First-principles data

Na3SmBr6 (R-3), self-trapped electron polaron | r2SCAN+rVV10 | self-trapping energy EST: 0.51 eV | depth of the level below the bottom of the conduction band: 1.23 eV | energy cost of the lattice distortion: 0.72 eV
Cs2Ba4CuZn4Si29 (I-4) | r2SCAN meta-GGA | mean energy for a set of vacant lattice sites: 2.11 eV
Nd3Rh4Ge13 (Pm-3n) | r2SCAN meta-GGA | theoretical density: 7.96 g/cm^3
Y2Ti2O7 (C2/m) | GW (G0W0 from r2SCAN) | theoretical band gap: 6.38 eV
glassy Bi2O3-Nb2O5-Ta2O5-TiO2 (13.1 mol% Nb2O5, 13.1 mol% TiO2 and 8.4 mol% Ta2O5, balance Bi2O3) | r2SCAN+rVV10 (remark: a learned potential made the glass) | harmonic phonon specific heat at 100 K: 0.140 J g⁻¹ K⁻¹ | harmonic phonon specific heat at 150 K: 0.189 J g⁻¹ K⁻¹ | harmonic phonon specific heat at 200 K: 0.225 J g⁻¹ K⁻¹ | harmonic phonon specific heat at 250 K: 0.251 J g⁻¹ K⁻¹ | harmonic phonon specific heat at 300 K: 0.269 J g⁻¹ K⁻¹ | harmonic phonon specific heat at 400 K: 0.292 J g⁻¹ K⁻¹
TiS3 (P21/m) | PET-OMat-S+D3(BJ) (machine-learned potential) | average volume per atom: 17.6 Å3/atom [measured: volume 18.12 Å³/atom (293 K, diffraction)]
Y5Al3C4 (P4/mbm) | r2SCAN meta-GGA | formation enthalpy: -0.52 eV per atom
orthorhombic BeSiN2 | HSE06 hybrid DFT | lattice parameter a: 4.962 Å | b lattice parameter: 5.729 Å | c-axis lattice parameter: 4.660 Å [measured: a = 2.869, c = 4.668 Å (mean value; basic cell, superstructure ignored, on the paper's own axes)]